Simulation summary

MS-PBEl run on Ru2 Sn1 Zr1 [Fm-3m, no. 225] finished: mean atomic volume = 16.6 Å3/atom
HISS run on LaY3O6 [R3], neutral Y vacancy (site 3 of 3), 70-atom cell finished: calculated largest Eg near the Fermi energy = 3.349 eV, calculated electronic gap between occupied and empty levels = 2.888 eV, net μ_spin per cell = 3 Bohr magnetons, max. atomic spin moment ms = 0.782 Bohr magnetons
optPBE-vdW run on Hf1 Si1 V1 [P-62m, no. 189] finished: enthalpy of formation = -0.58 eV atom⁻¹
r²SCAN and r²SCAN+rVV10 run on In1 Se3 [P1, no. 1] finished: ωLO,max = 251 cm^-1
hybrid DFT (HSE06) run on Ti3Sn7O20 [Cmmm], N on O's site, site 4h at 0.19 0 0.5 finished: ε(0/-) − Ev = 1.95 eV, Ec − ε(0/-) = 1.75 eV
DFT (r2SCAN) run on As4 Pd1 [P2_1/c, no. 14] finished: Pd 4d PDOS at EF (states/eV/Pd atom) = 0.41, As 4s PDOS at EF (states/eV/As atom) = 0.067, As 4p PDOS at EF (states/eV/As atom) = 0.26
DFT (r2SCAN) run on BaZnTe2O7 [Ama2] finished: B/G ratio = 2.03, longitudinal sound velocity = 4.92 km/s, transverse sound velocity = 2.68 km/s, average elastic wave velocity vm = 2.99 km/s, θ_Debye = 368 K, minimal lattice thermal conductivity (k_min) = 0.97 W/mK
rev-vdW-DF2 run on Hf2 Nb1 S8 Zr1 [Pm, no. 6], 2D form, 2-layer slab finished: near-Fermi-level density of states (DOS, window half-width ≈ 0.2 eV) = 0.348 states/eV per atom
DFT (r2SCAN) run on Al1 Ni6 Sn1 [P4/mmm, no. 123], recoil-free γ-ray resonance absorption by tin-119 finished: Sn Mössbauer isomer shift with respect to CaSnO3 or SnO2 = 1.43 mm/s, tin quadrupole splitting Δ = -0.26 mm/s, Vzz at the Sn nucleus = 3.19 ×10²¹ V/m², EFG asymmetry parameter η at the Sn site = 0.00
DFT (r2SCAN) run on Ga1 La5 Sn2 [I4/mcm, no. 140] finished: ωp = 1.66 eV, √⟨v_F²⟩ = 2.11 ×10⁵ m/s, ρλ = 43.8 ×10⁻¹⁶ Ω m², lowest plasma frequency ωp = 1.39 eV, largest principal value of ωp = 2.09 eV, resistivity–mean free path product along the best axis = 32.0 ×10⁻¹⁶ Ω m²
r²SCAN+rVV10 run on Co1 K2 Se2 [Ibam, no. 72] finished: mean atomic volume = 28.2 Å3/atom
SOGGA11 run on KAlSiO4 [I-4] finished: mean atomic volume = 16.9 Å3/atom [expt.: KAlSiO4 (P63): volume 14.32 Å³/atom (diffraction)]
HSE12s run on MgYCu4 [F-43m], on the lattice of MgYCo4 finished: frequency of the lowest Γ-point optical mode (negative values denote imaginary frequencies) = 104.1 cm^-1
DFT (r2SCAN) run on Cu1 La2 Pt1 Sn4 [Amm2, no. 38] finished: C_abs/V of a small sphere in water (400–700 nm) = 15 μm²/μm³, C_abs/V of a small sphere in water (700–1350 nm) = 4.8 μm²/μm³
r²SCAN+rVV10 run on P1 Pb1 S4 Tl1 [Pnma, no. 62] finished: crystallographic density Dx = 5.42 g/cm³, E_compound − E_competing phases = -24 meV/atom, cohesive energy per atom = 3.60 eV atom⁻¹ [expt.: density 5.405 g/cm³ (orthorhombic, X-ray density)]
DFT (r2SCAN) run on rock-salt CsF [Fm-3m, no. 225], (110) surface plane, CsF-terminated, with CsF beneath, from the bulk band edges finished: surface electron affinity (EA) = -0.33 eV
a search for hops corrected in HSE06 (with a learned potential, which alone relaxed some or all structures) run on Fe1 Li2 O4 Sc1 [Imma, no. 74] (remark: here with no correction for the supercell's size) finished: HSE06 hybrid-functional diffusion barrier of oxygen vacancies along the easiest route = 0.93 eV
r²SCAN+rVV10 with HSE06 band edges run on HgZn3Se4 [Pmn21], Hg vacancy (remark: further charges may be stable) finished: ε(-/2-) − Ev = 0.59 eV, Ec − ε(-/2-) = 1.11 eV
r²SCAN+rVV10 with HSE06 band edges run on YAuS2 [R-3m], Y on Au's site (remark: further charges may be stable) finished: unpaired electron number in the q = +2 state = 0.00, unpaired electron number in the q = +1 state = 1, unpaired electron number in the q = 0 state = 0.00
r²SCAN shifted to the HSE06 gap run on As3 Cs1 O12 Zr2 [R-3c, no. 167] finished: ordinary index no at 589 nm (E ⊥ c) = 1.73, nc(589 nm) = 1.77
DFT (PBEsol) run on Pt1 Rh2 V1 [Ama2, no. 40] finished: mean atomic volume = 13.6 Å3/atom
r²SCAN+rVV10 run on Ac1 Pu1 Se2 [R-3m, no. 166] finished: net magnetic moment μ = 1.45 μB per atom
DFT (r2SCAN) run on N1 P5 Rb2 [Fmmm, no. 69] finished: crystallographic density Dx = 2.195 g/cm³, average nearest-neighbor distance ⟨dNN⟩ = 2.215 angstrom, unit cell dimension a = 9.079 angstrom, b-axis lattice constant = 10.60 angstrom, c-axis lattice parameter = 10.69 angstrom, mean nearest-neighbour distance of N = 1.570 angstrom
r²SCAN+rVV10 run on La4PdTe3 [P2/c] finished: ωp = 1.45 eV, √⟨v_F²⟩ = 2.19 ×10⁵ m/s, ρλ = 55.3 ×10⁻¹⁶ Ω m², lowest plasma frequency ωp = 1.38 eV, largest principal value of ωp = 1.55 eV, resistivity–mean free path product along the best axis = 51.4 ×10⁻¹⁶ Ω m²
HSE06+D3 run on Ba1 Mg1 Te2 [I-42d, no. 122] finished: net magnetic moment μ = 0.00 μB per atom
hybrid DFT (HSE06) run on Bi1 Na1 O6 Pb2 [R3, no. 146] finished: calculated minimum direct band gap = 2.21 eV, calculated band gap with SOC = 1.56 eV, crystallographic density Dx = 8.58 g/cm³, E_compound − E_competing phases = 36 meV/atom
r²SCAN shifted to the HSE06 gap run on Cl1 F6 K3 [P2_1/c, no. 14] finished: absorption threshold for vertical transitions at α = 1 μm⁻¹ = 4.82 eV, calculated absorption threshold measured from the band-gap energy = 0.03 eV, absorption threshold for vertical transitions at α = 10 μm⁻¹ = 4.90 eV, direct contribution to the absorption coefficient at 589 nm = 0.00 per μm, ideal PCE at 0.5 μm absorber thickness (direct transitions only) = 0.0 %
DFT (r2SCAN) run on Fe2 Ni9 V1 [P4/mmm, no. 123] finished: mean net atomic charge of V from Bader analysis = 1.16 e, mean net atomic charge of Fe from Bader analysis = 0.54 e, mean net atomic charge of Ni from Bader analysis = -0.25 e
DFT (r2SCAN) run on TiAgZn2 [P4/mmm] finished: log-log slope of magnetic moment versus volume = 0.86, bulk modulus under hydrostatic loading = 111 GPa
DFT (r2SCAN) run on P1 Pt1 Ti1 [P-62m, no. 189] finished: CIE 1976 lightness = 77, CIELAB a* (+ red, − green) = 2, CIELAB b* (+ yellow, − blue) = 4, chroma C* = 4
r²SCAN+rVV10 run on P4_2/mnm magnesium fluoride (100) on Im-3m tungsten(110) (remark: an idealized interface; this method failed its lab check) finished: frozen-ion inverse interfacial capacitance = 0.7 m²/F, additional equivalent oxide thickness (EOT) with clamped ions = 0.2 angstrom
DFT (r2SCAN) run on Fe2NiPdN [P4/mmm], (110) surface, ending in half a plane of Fe over NiPdN finished: surface formation energy = 2.13 J/m2